Computed values

r2SCAN+rVV10 with HSE06 band edges run on tetragonal Ca4As2O (001)/cubic HfPdSn (100) heterojunction finished: VBO (film relative to the substrate) = -1.39 eV, CBO (film relative to the substrate) = -0.11 eV
HSE06 + SOC run on In0.4375Al0.5625As0.625Sb0.375/In0.9375Al0.0625As0.875Sb0.125 heterojunction on GaSb(001) finished: CBO (second layer relative to the first layer) = -0.756 eV, VBO (first layer relative to the second layer) = -0.011 eV, calculated band gap of the first layer = 1.017 eV, calculated band gap of the second layer = 0.250 eV
r2SCAN+U run on Y2NiRuO6 (space group P21/c) finished: gravimetric heat capacity at constant volume (298 K) = 0.452 J/(g K)
DFT-PBEsol run on Cu2FeAl (space group Fm-3m) (remark: not the ground state) finished: ρ = 7.175 g/cm3, average nearest-neighbor distance = 2.508 angstrom, lattice parameter a = 5.792 angstrom, mean distance d_avg of the 8 nearest atoms from the Cu site = 2.508 angstrom; vs measured: a = 5.905 Å (polycrystal, X-ray diffraction)
DFT-PBEsol run on Ge2 Pt3 Si1 Ti3 (space group #156) finished: min. optical phonon freq. at Γ (imag. as negative) = 71.65 cm^-1, direction-averaged optical dielectric constant = 18.76, orientation-averaged phonon thermal conductivity at 300 K = 21.46 W/m·K, lattice thermal conductivity perpendicular to the c axis at 300 K = 21.86 W/m·K, c-axis κ_lat at 300 K = 20.66 W/m·K, directionally averaged lattice thermal conductivity at 300 K without isotope scattering = 21.88 W/m·K
DFT-r2SCAN run on BeZn2Te3 (space group P3m1), at 1 GPa finished: min. optical phonon freq. at Γ (imag. as negative) = 41.02 cm^-1
DFT-r2SCAN run on Ca1 Ga4 Pt1 (space group #63) finished: Ca-site Vzz = 2.17 ×10²¹ V/m², Ca quadrupolar asymmetry parameter ηQ = 0.22, absolute value of the nuclear quadrupole coupling constant of calcium = 2.14 MHz, maximum calcium nuclear quadrupole resonance (NQR) frequency = 0.456 MHz
r2SCAN+U run on Mo1 O5 U1 (space group #15) finished: electron density-of-states effective mass = 4.4 mₑ, effective density of states at the conduction band edge at 300 K = 2.3e+20 cm⁻³, energy offset of the next same-spin conduction band = 0.00 eV, E_CBM(opposite spin) − E_CBM = 0.25 eV, hole effective mass = 0.74 mₑ, m*_DOS,h = 2.2 mₑ
DFT-r2SCAN run on Ba3 O6 Sn2 Sr1 (space group #164) finished: energy above the convex hull = 14 meV per atom, energy of cohesion = 5.09 eV per atom, ρ = 5.75 g/cm3, formation energy E_f calculated with spin–orbit coupling (SOC) = -2.469 eV per atom
DFT-HSE06 run on Ag1 La1 Pd2 Pt2 (space group #44) finished: calculated bandgap = 0.0 eV
DFT-r2SCAN run on Ca2 Ga7 Pt1 (space group #115) finished: product of resistivity and electron mean free path along the least favourable axis = 37.4 ×10⁻¹⁶ Ω m²
DFT-r2SCAN run on NbWMo (space group P3m1) finished: ΔHf = -0.1 eV per atom
r2SCAN+U run on La1 Mo1 O4 (space group #15), T = 300 K finished: median free path of the heat carriers = 15 nm, median group velocity of heat-carrying phonons = 2.9 km/s, thermal-conductivity-weighted median phonon lifetime = 4.4 ps
r2SCAN+U run on Au1 F5 Ni1 (space group #15) finished: net magnetic moment μ = 0.0 μB/atom
DFT-HSE06 run on Al4 As2 In1 Sb3 (space group #8) finished: ΔHf = -0.4 eV per atom
DFT-r2SCAN run on Au2 Y3 Zn1 (space group #123) finished: energy width ΔE of the hyperbolic window = 0.00 eV, average imaginary part of the interband relative permittivity (800–2500 nm) = 37